First-principles data

Formula  Space group  System  observed  Functional  Atomic volume [Å³/atom]
AgGaSe2  R-3m  -  AgGaSe2 (I-42d): volume 24.26 Å³/atom (diffraction)  MS-PBEl  24
ScTa5C4  C2/m  -  -  r2SCAN  13
Ag2Cr2SbS6  C2/m  -  -  r2SCAN  23
Rb2KF6  Pm  -  -  r2SCAN  20
Y3Ag4Zn2  Amm2  -  -  r2SCAN  21
ordered K0.4Na0.6Br  C2/m  -  -  r2SCAN  31
Mo3RuIrPt  Amm2  under uniaxial strain of -2.4% in the [001] direction  -  PET-OMat-S (machine-learned potential)  15
K2B4O5(OH)4·H2O  P-1  -  volume 10.28 Å³/atom (296 K, diffraction)  r2SCAN  10
Mg3Y3Ir2Au  P-62m  -  -  r2SCAN  21
Ba7Bi3N2  I4/mmm  -  -  PET-MAD-S 1.6 (machine-learned potential)  36
Cu2MgSiTe4  R-3m  -  -  r2SCAN+rVV10  22
FeTi5Sn2O16  Pmmm  -  -  r2SCAN+U  11
Cs6SI4  R-3c  -  -  r2SCAN+rVV10  52
BaZnGa2Ge  I-4m2  -  -  PET-MAD-S 1.6 (machine-learned potential)  22
KNaFe2Br8  P-3  -  -  r2SCAN+U+rVV10  32
Sc4Si  Fm-3m  -  -  r2SCAN  22
SrYTi2O6  Pc  -  -  r2SCAN+U  12
RhCu6Zn  P-6m2  -  -  r2SCAN  12
ordered Hf0.5Zr1.5Ag  P4mm  -  -  PBEsol  20
Pu4MoO10  R-3m  -  -  r2SCAN  12
Ge7C  Amm2  -  -  GFN1-xTB (tight binding)  21
Mg2InN  R-3m  -  -  r2SCAN  17
MgAgZn2S4  Ama2  -  -  PBEsol  21
RuGe  R-3m  -  -  PET-OMAD-S (machine-learned potential)  16